Simulation summary

1. cubic Laves phase EuPt₂: r2SCAN highest phonon frequency 206 cm-1, mean phonon frequency 104 cm-1, Debye temperature of the mean phonon frequency 200 K, widest phonon gap 9 cm-1, zero point energy 19.4 meV/atom, isochoric specific heat at 298 K 0.135 J/(g K)
2. Ag₄Bi₂O₅ (Pnna, orthorhombic): r2SCAN highest phonon frequency 610 cm-1, mean phonon frequency 226 cm-1, Debye temperature of the mean phonon frequency 433 K, widest phonon gap 12 cm-1, zero point energy 42.0 meV/atom, isochoric specific heat at 298 K 0.257 J/(g K)
3. ordered Ga₀.₁₂₅Al₀.₈₇₅N (Cm, monoclinic): r2SCAN highest phonon frequency 904 cm-1, highest longitudinal phonon frequency at gamma 904 cm-1, mean phonon frequency 518 cm-1, Debye temperature of the mean phonon frequency 993 K, widest phonon gap 22 cm-1, zero point energy 96.2 meV/atom
4. BaV₁₀O₁₅ (Cmce, orthorhombic): r2SCAN+U highest phonon frequency 663 cm-1, highest longitudinal phonon frequency at gamma 663 cm-1, mean phonon frequency 374 cm-1, Debye temperature of the mean phonon frequency 718 K, widest phonon gap 0 cm-1, zero point energy 69.6 meV/atom
5. CuAlZrS₄ (Imma, orthorhombic): r2SCAN (remark: may be too low, without LO-TO splitting) highest phonon frequency 419 cm-1
6. beta-Na₂CuP₂O₇: r2SCAN highest phonon frequency 1233 cm-1, highest longitudinal phonon frequency at gamma 1228 cm-1, mean phonon frequency 458 cm-1, Debye temperature of the mean phonon frequency 879 K, widest phonon gap 121 cm-1, zero point energy 85.2 meV/atom
7. Ag₂MgF₈ (P2₁/c, monoclinic): r2SCAN highest phonon frequency 646 cm-1, highest longitudinal phonon frequency at gamma 646 cm-1, mean phonon frequency 285 cm-1, Debye temperature of the mean phonon frequency 547 K, widest phonon gap 39 cm-1, zero point energy 53.0 meV/atom
8. Tb(OH)₂Cl (P2₁/m, monoclinic): r2SCAN+rVV10 highest phonon frequency 3744 cm-1, highest longitudinal phonon frequency at gamma 3744 cm-1, mean phonon frequency 741 cm-1, Debye temperature of the mean phonon frequency 1421 K, widest phonon gap 2862 cm-1, zero point energy 137.8 meV/atom
9. Ba₄Fe₂S₄I₅ (I4/m, tetragonal): r2SCAN+rVV10 highest phonon frequency 401 cm-1, mean phonon frequency 134 cm-1, Debye temperature of the mean phonon frequency 258 K, widest phonon gap 33 cm-1, zero point energy 25.0 meV/atom, isochoric specific heat at 298 K 0.249 J/(g K)
10. La₃Pd₄Ge₄ (Immm, orthorhombic): r2SCAN highest phonon frequency 229 cm-1, mean phonon frequency 120 cm-1, Debye temperature of the mean phonon frequency 231 K, widest phonon gap 12 cm-1, zero point energy 22.4 meV/atom, isochoric specific heat at 298 K 0.234 J/(g K) [measured: Debye temperature = 256 K (U3Ni4Si4-type, calorimetric, thermal relaxation calorimetry)]
11. La₃CdAlS₇ (P6₃, hexagonal): r2SCAN highest phonon frequency 480 cm-1, highest longitudinal phonon frequency at gamma 480 cm-1, mean phonon frequency 191 cm-1, Debye temperature of the mean phonon frequency 367 K, widest phonon gap 65 cm-1, zero point energy 35.6 meV/atom
12. PdSiSe3 (C2/m): r2SCAN+rVV10 highest phonon frequency 467 cm-1, highest longitudinal phonon frequency at gamma 467 cm-1, mean phonon frequency 197 cm-1, Debye temperature of the mean phonon frequency 377 K, widest phonon gap 89 cm-1, zero point energy 36.6 meV/atom
13. fergusonite-type neodymium orthotantalate: r2SCAN highest phonon frequency 831 cm-1, highest longitudinal phonon frequency at gamma 831 cm-1, mean phonon frequency 353 cm-1, Debye temperature of the mean phonon frequency 677 K, widest phonon gap 24 cm-1, zero point energy 65.6 meV/atom
14. Ag₆SiO₄(SO₄) (I4₁/amd, tetragonal): r2SCAN (remark: may be too low, without LO-TO splitting) highest phonon frequency 1094 cm-1
15. La₂ZnCoO₆ (R-3, rhombohedral): r2SCAN+U highest phonon frequency 679 cm-1, mean phonon frequency 310 cm-1, Debye temperature of the mean phonon frequency 595 K, widest phonon gap 18 cm-1, zero point energy 57.7 meV/atom, isochoric specific heat at 298 K 0.405 J/(g K)
16. Gd₃ZnAlS₇ (P6₃, hexagonal): r2SCAN highest phonon frequency 479 cm-1, highest longitudinal phonon frequency at gamma 478 cm-1, mean phonon frequency 206 cm-1, Debye temperature of the mean phonon frequency 396 K, widest phonon gap 66 cm-1, zero point energy 38.4 meV/atom
17. Co₃Pt₅ (Cmmm, orthorhombic): r2SCAN highest phonon frequency 238 cm-1, mean phonon frequency 144 cm-1, Debye temperature of the mean phonon frequency 277 K, widest phonon gap 6 cm-1, zero point energy 26.8 meV/atom, isochoric specific heat at 298 K 0.166 J/(g K)
18. La₂MgNi₂ (P4/mbm, tetragonal): r2SCAN highest phonon frequency 213 cm-1, mean phonon frequency 106 cm-1, Debye temperature of the mean phonon frequency 204 K, widest phonon gap 30 cm-1, zero point energy 19.8 meV/atom, isochoric specific heat at 298 K 0.290 J/(g K)
19. quartz-type germanium(IV) oxide: r2SCAN highest phonon frequency 965 cm-1, highest longitudinal phonon frequency at gamma 965 cm-1, mean phonon frequency 429 cm-1, Debye temperature of the mean phonon frequency 822 K, widest phonon gap 236 cm-1, zero point energy 79.7 meV/atom [measured: GeO2 (amorphous): Debye temperature = 307 K (from elastic constants, sound velocities)]
20. tetragonal strontium magnesium molybdenum oxide: r2SCAN highest phonon frequency 824 cm-1, mean phonon frequency 333 cm-1, Debye temperature of the mean phonon frequency 640 K, widest phonon gap 72 cm-1, zero point energy 62.0 meV/atom, isochoric specific heat at 298 K 0.501 J/(g K)
21. InCrO3 (Pnma): r2SCAN+U highest phonon frequency 707 cm-1, highest longitudinal phonon frequency at gamma 701 cm-1, mean phonon frequency 368 cm-1, Debye temperature of the mean phonon frequency 706 K, widest phonon gap 0 cm-1, zero point energy 68.5 meV/atom
22. ordered Cd₀.₂₅Zn₀.₇₅O (Pmn2₁, orthorhombic): r2SCAN highest phonon frequency 556 cm-1, highest longitudinal phonon frequency at gamma 553 cm-1, mean phonon frequency 301 cm-1, Debye temperature of the mean phonon frequency 577 K, widest phonon gap 101 cm-1, zero point energy 56.0 meV/atom
23. NiGeTeO₆ (P-31c, trigonal): r2SCAN+U highest phonon frequency 745 cm-1, mean phonon frequency 420 cm-1, Debye temperature of the mean phonon frequency 805 K, widest phonon gap 23 cm-1, zero point energy 78.1 meV/atom, isochoric specific heat at 298 K 0.445 J/(g K)
24. KScS₂ (R-3m, rhombohedral): r2SCAN highest phonon frequency 375 cm-1, highest longitudinal phonon frequency at gamma 375 cm-1, mean phonon frequency 198 cm-1, Debye temperature of the mean phonon frequency 379 K, widest phonon gap 0 cm-1, zero point energy 36.7 meV/atom
25. monoclinic KClO3 (P21/m): r2SCAN highest phonon frequency 1044 cm-1, highest longitudinal phonon frequency at gamma 1044 cm-1, mean phonon frequency 365 cm-1, Debye temperature of the mean phonon frequency 701 K, widest phonon gap 322 cm-1, zero point energy 67.9 meV/atom
26. ordered Cd₀.₇₅Zn₀.₂₅O (Pmn2₁, orthorhombic): r2SCAN (remark: may be too low, without LO-TO splitting) highest phonon frequency 526 cm-1
27. Ruddlesden-Popper Ba₃Zr₂S₇ (P4₂/mnm, tetragonal): r2SCAN+rVV10 highest phonon frequency 443 cm-1, mean phonon frequency 166 cm-1, Debye temperature of the mean phonon frequency 319 K, widest phonon gap 27 cm-1, zero point energy 30.9 meV/atom, isochoric specific heat at 298 K 0.341 J/(g K)
28. Ba₆Ir₅O₁₆ (Cmce, orthorhombic): r2SCAN (remark: has imaginary modes; may be too low, without LO-TO splitting) highest phonon frequency 712 cm-1
29. SrPtIn2 (Cmcm): r2SCAN highest phonon frequency 165 cm-1, mean phonon frequency 102 cm-1, Debye temperature of the mean phonon frequency 195 K, widest phonon gap 0 cm-1, zero point energy 18.9 meV/atom, isochoric specific heat at 298 K 0.190 J/(g K)
30. YAsOSe₂ (P4/nmm, tetragonal): r2SCAN+rVV10 (remark: has imaginary modes; may be too low, without LO-TO splitting) highest phonon frequency 616 cm-1
31. mercury tetraborate (Pmn2₁, orthorhombic): r2SCAN highest phonon frequency 1310 cm-1, highest longitudinal phonon frequency at gamma 1310 cm-1, mean phonon frequency 636 cm-1, Debye temperature of the mean phonon frequency 1221 K, widest phonon gap 0 cm-1, zero point energy 118.3 meV/atom
32. ZnMnO(PO₄) (C2/c, monoclinic): r2SCAN+U highest phonon frequency 1127 cm-1, highest longitudinal phonon frequency at gamma 1124 cm-1, mean phonon frequency 443 cm-1, Debye temperature of the mean phonon frequency 850 K, widest phonon gap 150 cm-1, zero point energy 82.4 meV/atom